crystal; symmetry; system; observed; method; result
TbTiSi; P4/nmm, #129; -; -; DFT-r2SCAN; bulk modulus 93 GPa
BiSAt; P2₁/m, #11; -; -; rVV10; elastic Debye temperature 98.22 K
MnPdGe; P-62m; -; saturation moment per atom 1.167 μB (powder, 6 K, saturation magnetization); DFT-r2SCAN; net magnetic moment 1.23 μB per atom
L10 MnPd; -; +3% uniaxial strain along [001]; -; DFT-HSE06; net magnetic moment 0.00 μB per atom